Simulation summary

crystal  symmetry  system  functional  result  experiment
CrMoSe4  P-6m2  -  r2SCAN+rVV10  convex hull distance ΔE_hull 75 meV atom⁻¹; E_coh 4.08 eV/atom; density of states at the Fermi level 0.10 per eV per atom; unrenormalized Sommerfeld coefficient γ0 1.38 mJ/(mol K²); mass density 6.28 g/cm3  -
IrRuO4  Cmmm  superlattice with a 1 + 1 repeat  PBEsol+DMFT  linear specific heat coefficient γ 10.950 mJ/(mol K²)  -
CaLa2Ni6Pt3  R-3m  -  DFT (r2SCAN)  convex hull distance ΔE_hull 120 meV atom⁻¹; E_coh 5.06 eV/atom; density of states at the Fermi level 0.53 per eV per atom; unrenormalized Sommerfeld coefficient γ0 14.9 mJ/(mol K²); mass density 10.7 g/cm3; energy of formation including the spin-orbit interaction -0.480 eV/atom  -
MgZrZn6  Amm2  -  DFT (r2SCAN)  convex hull distance ΔE_hull 57 meV atom⁻¹; E_coh 2.21 eV/atom; density of states at the Fermi level 0.32 per eV per atom; unrenormalized Sommerfeld coefficient γ0 6.08 mJ/(mol K²); mass density 6.60 g/cm3  -
K6MnTe4  P6_3mc  -  r2SCAN+rVV10  entropy of lattice vibrations at 50 K 98 J/(mol K); entropy of lattice vibrations at 100 K 232 J/(mol K); entropy of lattice vibrations at 200 K 404 J/(mol K); entropy of lattice vibrations at 298 K 509 J/(mol K); entropy of lattice vibrations at 600 K 700 J/(mol K); entropy of lattice vibrations at 1000 K 839 J/(mol K)  -
Zr2Ir  Pnma  -  DFT (r2SCAN)  convex hull distance ΔE_hull 0.0 meV atom⁻¹; E_coh 6.93 eV/atom; density of states at the Fermi level 0.77 per eV per atom; unrenormalized Sommerfeld coefficient γ0 5.46 mJ/(mol K²); mass density 10.1 g/cm3; energy of formation including the spin-orbit interaction -0.769 eV/atom  Zr2Ir (I4/mcm): Sommerfeld coefficient 17.4 mJ/(mol K²) (by heat capacity, on a polycrystal)
SrCaAl2Si2  P-3m1  -  DFT (r2SCAN)  convex hull distance ΔE_hull 14 meV atom⁻¹; E_coh 3.84 eV/atom; density of states at the Fermi level 0.37 per eV per atom; unrenormalized Sommerfeld coefficient γ0 5.22 mJ/(mol K²); mass density 2.78 g/cm3  -
BaPd2Bi2  P4/nmm  -  r2SCAN+rVV10  convex hull distance ΔE_hull 0.0 meV atom⁻¹; E_coh 3.94 eV/atom; density of states at the Fermi level 0.53 per eV per atom; unrenormalized Sommerfeld coefficient γ0 6.25 mJ/(mol K²); mass density 9.79 g/cm3; energy of formation including the spin-orbit interaction -0.666 eV/atom  -